Calculated properties

[r2SCAN] B2 AuMg in Pm-3m, (001) in-plane biaxial strain of +2.25%, no out-of-plane cell relaxation (remark: without LO-TO splitting): maximum zone-center phonon frequency (no LO-TO splitting) = 178 cm-1
[LDA] B1 BaO, biaxially strained by -1.2% in the (001) plane (remark: without LO-TO splitting): maximum zone-center phonon frequency (no LO-TO splitting) = 138 cm-1 [experimental value: unstrained BaO (Fm-3m): highest zone-centre phonon 146 cm⁻¹ (infrared TO mode)]
[AM05] BaSrSn in F-43m (remark: without LO-TO splitting): maximum zone-center phonon frequency (no LO-TO splitting) = 103 cm-1
[r2SCAN] Ge2OF5 in C2/m (remark: without LO-TO splitting): maximum zone-center phonon frequency (no LO-TO splitting) = 806 cm-1
[r2SCAN] CaCuSb in P63/mmc, with the lattice vectors of CaCuAs (remark: without LO-TO splitting): maximum zone-center phonon frequency (no LO-TO splitting) = 289 cm-1
[r²SCAN+rVV10] rock-salt HgTe (remark: has imaginary modes; without LO-TO splitting): maximum zone-center phonon frequency (no LO-TO splitting) = 87 cm-1 [experimental value: HgTe (zinc blende, F-43m): highest zone-centre phonon 116 cm⁻¹ (film, 1.5 K, resonant Raman scattering)]
[r2SCAN] beta-ZnP2O6 (remark: without LO-TO splitting): maximum zone-center phonon frequency (no LO-TO splitting) = 1325 cm-1
[r²SCAN+rVV10] cubic perovskite RbCoF3 (remark: without LO-TO splitting): maximum zone-center phonon frequency (no LO-TO splitting) = 403 cm-1 [experimental value: highest zone-centre phonon 372.6 cm⁻¹ (infrared reflectivity fit)]